When Ti3AlC2 in contact with Ga2AsP(001) is calculated with r2SCAN with HSE06 band edges (remark: this method failed its lab check), the n-type Schottky barrier is 0.75 eV and the p-type Schottky barrier is 1.06 eV. When the (01-15) surface plane of NbTlI6 (R3, no. 146) is calculated with r2SCAN+rVV10, the γ_surf is 0.2 J/m². We ran HSE06 on C7H7Ag2BrO8S (P-1, no. 2) and found that its calculated Eg (direct) is 3.57 eV and its calculated electronic band gap Eg with SOC included is 3.50 eV. When colquiriite AlCaLiF6 is calculated with r2SCAN+D3, the elastic modulus C33 is 114 GPa, the elastic modulus C44 is 55.5 GPa and the elastic modulus C66 is 40.1 GPa. We ran r2SCAN+rVV10 on a-S58Ge22In14Se6 (remark: a learned potential made the glass) and found that its mass per unit volume is 3.52 g/cm3. When C4H10N4O2 (P-1) is calculated with HSE06, the calculated Eg is 6.4 eV. When ScLaAs (P4/nmm, no. 129) is calculated with r2SCAN+rVV10, the unscreened intraband plasma energy is 2.23 eV, the minimum unscreened plasma energy over polarizations is 1.95 eV, the lowest plasmon energy is 14.13 eV, the αs (opaque sample) is 57 %, the visible light transmittance of a 10 nm film is 40 % and the hyperbolic bandwidth is 0.00 eV. We ran r2SCAN on AuSmAs2 (Pnma, no. 62) and found that its interband ε2 at 3 eV is 17 and its interband ε2 at 5 eV is 9.0. When the AlP(110) (F-43m)/CuGaS2(110) (I-42d) interface is calculated with r2SCAN+rVV10, the valence band offset Ev(film) − Ev(substrate) is -0.47 eV. We ran r2SCAN+rVV10+SOC on Sn2TaS3Se3 (P3m1, no. 156) and found that its density of states within about 0.4 eV of the Fermi energy is 0.234 states/eV per atom. When W3V4Nb (Pmmm, no. 47) is calculated with r2SCAN, the N(EF) is 1.09 per eV per atom. We ran HSE06 on VNa6I8 (Fm-3m, no. 225) and found that its maximum absolute local magnetic moment on V (atomic-sphere integration) is 2.74 μB. When TlAg2AuBr6 (P1) is calculated with r2SCAN+rVV10, the distance to the convex hull is 71 meV atom⁻¹, the cohesive energy of the solid is 2.53 eV atom⁻¹, the theoretical density is 5.99 g/cm3 and the energy of formation including the spin-orbit interaction is -0.373 eV atom⁻¹. We ran r2SCAN+rVV10 on PuSbCl6 (R-3) and found that its valence-band separation Ev1 − Ev2 within the VBM spin channel is 0.08 eV and its depth of the opposite-spin valence-band top below the VBM is 1.21 eV. When SnAu7 (C2/m, no. 12) is calculated with r2SCAN, the smallest gold–gold separation d_min is 2.90 angstrom and the distance between the nearest gold and tin atoms is 2.94 angstrom. We ran r2SCAN on Pt6PdU (P4/mmm, no. 123) and found that its worst-axis ρ0λ is 15.4 ×10⁻¹⁶ Ω m². We ran r2SCAN on TiOF2 (P4/mmm, no. 123) and found that its mean atomic volume is 14 Å³ per atom. When Al4PtIr3Y2 (P-4m2, no. 115) is calculated with r2SCAN, the N(EF) is 0.45 per eV per atom. We ran r2SCAN on CdBeSeTe (Pmm2, no. 25) (+1.5% biaxial strain in the (100) plane) and found that its min. optical phonon freq. at Γ (imag. as negative) is 67.46 cm⁻¹. We ran r2SCAN+rVV10 on amorphous La2O3-doped SiO2 (12.4 mol% La2O3) (remark: a learned potential made the glass; this method failed its lab check; its conductivities tend to be low) and found that its harmonic Allen-Feldman heat conductivity at 300 K is 0.698 W/(m K) and its thermal diffusivity a (T = 300 K) is 0.381 mm²/s. When TiMgO3 (I4/m, no. 87) is calculated with SevenNet-0 (machine-learned potential), the mean atomic volume is 14 Å³ per atom. In experiments on TiMgO3 (R-3), the volume is 10.25 Å³/atom (diffraction). We ran SevenNet-l3i5 (machine-learned potential) on Na4OBrI (I4mm) and found that its mean atomic volume is 24 Å³ per atom. We ran rVV10 on IrYH6 (R-3m, no. 166) and found that its min. optical phonon freq. at Γ (imag. as negative) is 59.01 cm⁻¹. We ran r2SCAN+rVV10 on BiSn2Te (I4_1/amd, no. 141) and found that its volume-normalized absorption cross section of a small nanosphere in water (400–700 nm) is 7.0 μm²/μm³ and its volume-normalized absorption cross section of a small nanosphere in water (700–1350 nm) is 2.4 μm²/μm³. When Rh6MgSb4 (P-6m2, no. 187) is calculated with r2SCAN, the rhodium 4d density of states at the Fermi energy per eV per rhodium atom is 0.58, the antimony 5s density of states at the Fermi energy per eV per antimony atom is 0.046 and the antimony 5p density of states at the Fermi energy per eV per antimony atom is 0.31. When Mg2GaO2(BO3) (Pbam) is calculated with r2SCAN shifted to the HSE06 gap, the na(589 nm) is 1.75, the refractive index nb at 589 nm is 1.74 and the refractive index along the c axis at 589 nm is 1.74. We ran r2SCAN on Al2TeS2 (Cc, no. 9) and found that its harmonic average of the effective mass of holes over crystal directions is 0.918 m₀, its highest zone-center phonon frequency of the computed cell is 411.4 cm⁻¹ and its mixing enthalpy with respect to Cc Al2Te3 and Cc Al2S3 is 52.19 meV atom⁻¹. When Sn4Al2Sr3 (C2/m, no. 12) is calculated with r2SCAN, the K0 is 41 GPa. When K4RbCsTe2H2 (I4/mmm, no. 139) is calculated with revTPSS, the mean atomic volume is 34 Å³ per atom. We ran r2SCAN on wittichenite (Cu3BiS3) and found that its elastic constant C11 is 58.1 GPa, its elastic constant C12 is 34.7 GPa, its elastic constant C13 is 39.5 GPa, its elastic constant C22 is 38.7 GPa, its elastic constant C23 is 43.5 GPa and its elastic constant C33 is 96.0 GPa. When rock-salt BaO (Fm-3m) (+1% biaxial strain in the (001) plane, other dimensions held) is calculated with r2SCAN (remark: doubtful: two programs disagree under PBEsol), the min. optical phonon freq. at Γ (imag. as negative) is 82.03 cm⁻¹. When Y4SnSeS2 (P2/m) is calculated with r2SCAN, the avg. Bader charge (Y) is 1.72 e, the avg. Bader charge (Sn) is -1.94 e, the avg. Bader charge (Se) is -1.57 e and the avg. Bader charge (S) is -1.69 e.